## Fe2(TeO3)3 (P63/m)
r2SCAN+U results
G-modulus: 16.8 GPa
Young's modulus E: 42 GPa

## BiLa₂ (I4/mmm, No. 139)
r²SCAN results
G-modulus: 27 GPa
Young's modulus E: 69 GPa

## Pt₅P₂ (C2/c, No. 15)
GGA-PBE results
G-modulus: 22 GPa
Young's modulus E: 61 GPa

## Hf4MoAs3 (I4/mcm)
r²SCAN results
G-modulus: 55 GPa
Young's modulus E: 147 GPa

## NiReB (Pnma, No. 62), non-spin-polarized
r²SCAN results
G-modulus: 136 GPa
Young's modulus E: 360 GPa

## PtVB (Cmcm, No. 63)
r²SCAN results
G-modulus: 96 GPa
Young's modulus E: 257 GPa

## Ag₅RbTe₃ (P4/mmm, No. 123)
r2SCAN+rVV10 results
G-modulus: 11 GPa
Young's modulus E: 29 GPa

## Ti₂CN (P4/mmm, No. 123), non-spin-polarized
r²SCAN results
G-modulus: 214 GPa
Young's modulus E: 513 GPa
observed: Ti2CN (alloy, Fm-3m): Young's modulus = 430 GPa (sound velocity)

## CmHfTa₃C₅ (P2₁/m, No. 11)
r²SCAN results
G-modulus: 190.2 GPa
Young's modulus E: 459 GPa

## rocksaline WMgN₂
r²SCAN results
G-modulus: 214 GPa
Young's modulus E: 512 GPa

## TiPb₂O₆ (P4₂/mnm, No. 136)
r²SCAN results
G-modulus: 71 GPa
Young's modulus E: 187 GPa

## Be₃B₂O₆ (P31m, No. 157)
r²SCAN results
G-modulus: 166 GPa
Young's modulus E: 397 GPa

## Cd₅V₂TiB₄ (P6̄m2, No. 187)
r²SCAN results
G-modulus: 73 GPa
Young's modulus E: 181 GPa

## Sb₂C₆AsF₉ (P1, No. 1)
r2SCAN+rVV10 results
G-modulus: 31 GPa
Young's modulus E: 76 GPa

## B₃C₂N₃ (R3m, No. 160)
GGA-PBE results
G-modulus: 406 GPa
Young's modulus E: 899 GPa

## Zn₁₁La₃ (Immm, No. 71)
GGA-PBE results
G-modulus: 29.2 GPa
Young's modulus E: 76 GPa